Calculated properties

- PbSrBa2Se4 [No. 10]: vdW-DF-cx calculated E_g^dir 2.342 eV
- Nb2Mg2O7 [No. 12], (010) facet, 4.4 Å thick film: HSE06 hybrid DFT calculated E_g^dir 5.291 eV
- Zr3GeO8 [No. 121], under 3 GPa: HSE06 hybrid DFT calculated E_g^dir 6.027 eV, directional harmonic mean hole mass ⟨1/m_h*⟩⁻¹ 1.881 m0
- Ba3In2O6 [I4/mmm], +2% biaxial strain in the (110) plane, other dimensions held: HSE06 hybrid DFT calculated E_g^dir 2.674 eV
- rhombohedral In2ZnS4, +1.5% biaxial strain parallel to (0001): DD-RSH-CAM calculated E_g^dir 1.487 eV; vs experiment: unstrained In2ZnS4 (R3m): band gap 2.86 eV (single crystal, optical absorption at room temperature)
- C3H6CrN2O6 [P21/m], -2.25% biaxial strain in the (001) plane: optB86b-vdW calculated E_g^dir 1.372 eV
- Ga2O3 [No. 62], at the lattice parameters of Sc2O3: HSE06 hybrid DFT calculated E_g^dir 2.699 eV; vs experiment: unstrained Ga2O3 (β, C2/m): smallest direct gap 4.9 eV (ARPES)
- Mo3S3Se2Te [Cm], +1.5% biaxial strain in the (001) plane, other dimensions held: SCAN0 calculated E_g^dir 2.529 eV